Simulation summary

Crystal & Symmetry & System & observed & Theory & Remark & Result \\
\hline
Pt2 Te5 Y2 & Pna2_1 & ISPIN = 1 & - & r2SCAN+rVV10 & - & cell volume per atom 27.9 Å³ per atom \\
Be1 Hg4 In2 Te8 & I-4m2 & - & - & r2SCAN+rVV10 & - & K0 38 GPa \\
half-Heusler TiPdSb & - & - & - & DFT (r2SCAN) & - & total magnetic moment per atom 0.00 μ_B/atom \\
Rb1 Sn3 Te4 & Cmmm & (110)-oriented surface & - & r2SCAN+rVV10 & - & WF 2.82 eV \\
Al2 Bi1 La5 & I4/mcm & - & - & DFT (r2SCAN) & - & K0 44 GPa \\
Ca4 Co1 O14 Si4 Zn1 & P-4 & - & - & r2SCAN+U and HSE06 & signs depend on the cell's orientation & piezoelectric strain tensor component d14 -6.0 pC/N; piezoelectric strain tensor component d15 -1.5 pC/N; piezoelectric strain tensor component d31 0.4 pC/N; piezoelectric strain tensor component d36 2.0 pC/N \\
rock-salt SrTe & Fm-3m & Sb_Te defect & - & r2SCAN+rVV10 with HSE06 band edges & - & unpaired electron number in the q = +1 state 2; unpaired electron number in the q = 0 state 1; unpaired electron number in the q = -1 state 0.00 \\
chalcopyrite AgGaSe2 & I-42d & H_i defect, at the allowed chemical potentials that minimize its formation energy & - & r2SCAN with HSE06 band edges & - & charge-state +1 formation energy (EF at the VB maximum) 0.76 eV; charge-state -1 formation energy (EF at the VB maximum) 3.22 eV \\
Tl3Pu2VSe6 & C2/m & - & - & r2SCAN+rVV10 & - & plasma energy ħω_p 0.35 eV; √⟨v_F²⟩ 0.86 ×10⁵ m/s; ρλ 405 ×10⁻¹⁶ Ω m²; minimum plasma frequency 0.20 eV; Drude plasma energy (maximum over directions) 0.49 eV; ρλ product along the best axis 223 ×10⁻¹⁶ Ω m² \\
Ag5 Co3 F12 & P-62m & - & - & r2SCAN+U & - & E_form -1.73 eV atom⁻¹ \\
Al2 O6 W1 & P-31m & biaxially strained by -3.6% in the (0001) plane, cell otherwise fixed & - & DFT (r2SCAN) & - & static dielectric constant 18.0 \\
half-Heusler TiCoSb & F-43m & ε_[110] = -3%, uniaxial & - & rSCAN & - & calculated bandgap energy 1.02 eV \\
ordered In0.5Al0.5PSe4 & P222 & - & - & r2SCAN and r2SCAN+rVV10 & - & max. EO coefficient rij 3.91 pm/V; maximum electro-optic figure of merit n³r 44.0 pm/V; largest electro-optic n³r normalised to the permittivity along the field 6.21 pm/V \\
amorphous Te-Si-Sb (14 at.% Si and 7 at.% Sb, balance Te) & - & - & - & a learned potential & - & mass density (ρ) 5.216 g/cm³; atomic density 27.735 atoms/nm³; mean coordination number (MCN) 2.582 \\
Cr1 Cu2 Te4 & I-42m & - & - & DFT (r2SCAN) & - & asymptotic Curie temperature -689 K \\
Cu1 O10 P2 Ti2 & P2_1/c & (100)-oriented surface, top layer a half-occupied layer of Cu, then O, from the bulk band edges & - & DFT (r2SCAN) & - & surface IP 7.70 eV \\
Fe4CoRh3 & Im-3m & - & - & DFT (r2SCAN) & - & G-modulus 82 GPa; Young's modulus 217 GPa \\
Br5 Cs2 I1 Zr1 & I4mm & - & - & DFT (r2SCAN) & - & lowest Γ-point phonon frequency excluding acoustic modes (imaginary reported as negative) 22.91 cm⁻¹; average ε∞ 3.321; directionally averaged long-wavelength refractive index 1.822; signed birefringence (nε − nω) 0.036 \\
As1 B2 Ni6 & Immm & - & - & DFT (r2SCAN) & - & cell volume per atom 9.7 Å³ per atom \\
Ba1 F6 Sn2 & C2/c & - & - & hybrid DFT (HSE06) & - & calculated bandgap energy 4.91 eV \\
Ag2 F7 N1 O1 & P1 & (012)-oriented surface & - & r2SCAN+rVV10 & - & E_surf 0.21 J/m^2 \\
Cs2 O4 Pu1 & I4/mmm & - & - & r2SCAN shifted to the HSE06 gap & - & calculated optical absorption onset relative to Eg 1.07 eV; direct absorption edge (α = 10 μm⁻¹) 3.64 eV; direct-transition absorption coefficient α(589 nm) 0.00 per μm; η_max of an ideal 0.5 μm thick solar cell (direct transitions only) 0.7 % \\
Ga1 Ni3 Y2 & P6_3/mmc & - & - & DFT (r2SCAN) & - & density of states at the Fermi level 0.69 per eV per atom \\
ordered Na0.5Li0.5NbSe2 & P-3m1 & for T = 300 K & - & DFT (r2SCAN) & - & cubic anharmonic force as a percentage of the harmonic force at classical thermal displacements 16; four-phonon scattering as a percentage of all scattering of heat-carrying phonons 7; wave-like tunneling share of κL in percent 2 \\
triclinic Cu4O(AsO4)2 & - & - & - & DFT (r2SCAN) & - & total magnetic moment per atom 0.00 μ_B/atom \\
CuAlTeO6 & P42nm & (100) surface, ending in 3 O over CuAlTe, pattern: 2 of 2 that end so, from the bulk band edges & - & DFT (r2SCAN) & - & surface IP 8.15 eV \\
Na2 Np1 O5 Rb1 & Immm & - & - & DFT (r2SCAN) & - & NN Np–O separation 1.93 angstrom; NN Na–O separation 2.31 angstrom; NN Rb–O separation 3.05 angstrom \\
Br6 Fr2 Li1 Tl1 & Fm-3m & - & - & r2SCAN+rVV10 & - & average Bader charge of Fr 0.86 e; average Bader charge of Li 0.91 e; average Bader charge of Tl 1.18 e; average Bader charge of Br -0.64 e \\
PbFCl-type NdOCl & - & - & - & DFT (r2SCAN) & - & ab-plane hole mass 1.8 m_e; hole effective mass along c 7.5 m_e \\
hexagonal La2O3 & P-3m1 & - & bulk modulus = 113 GPa (powder, high-pressure equation of state) & DFT (r2SCAN) & - & pressure derivative of the band gap 3.6 meV/GPa; calculated band-gap deformation potential dE_g/d ln V -0.41 eV; calculated logarithmic volume derivative of the minimum direct bandgap -0.06 eV; bulk modulus of elasticity 116 GPa \\
CuH2P2O7 & C2/c & - & - & r2SCAN+rVV10 shifted to the HSE06 gap & - & direct absorption edge (α = 1 μm⁻¹) 4.56 eV; calculated optical absorption onset relative to Eg 0.02 eV; direct absorption edge (α = 10 μm⁻¹) 4.61 eV; direct-transition absorption coefficient α(589 nm) 0.00 per μm; η_max of an ideal 0.5 μm thick solar cell (direct transitions only) 0.0 % \\
C15 EuRh2 & - & (111)-oriented surface, top layer Rh, then Eu & - & DFT (r2SCAN) & - & WF 2.95 eV \\